Calculated properties

compound, space group, case, functional, result, measured
Pb2Pt5O12, R-3, -, r2SCAN+rVV10, shear modulus μ 23.1 GPa; tensile modulus 60.7 GPa, -
B2 MgAu, Pm-3m, -0.8% uniaxial strain along [001], PET-OMat-S (machine-learned potential), volume per atom 18 Å³ per atom, unstrained MgAu (Pm-3m): volume 17.48 Å³/atom (diffraction)
Na5Li3Nb8O24, R3, -, DFT-r2SCAN, low-frequency dielectric constant 36, -
HfTa2Os4IrB2, P4/mbm, -, DFT-PBE, calculated band gap 0.0 eV, -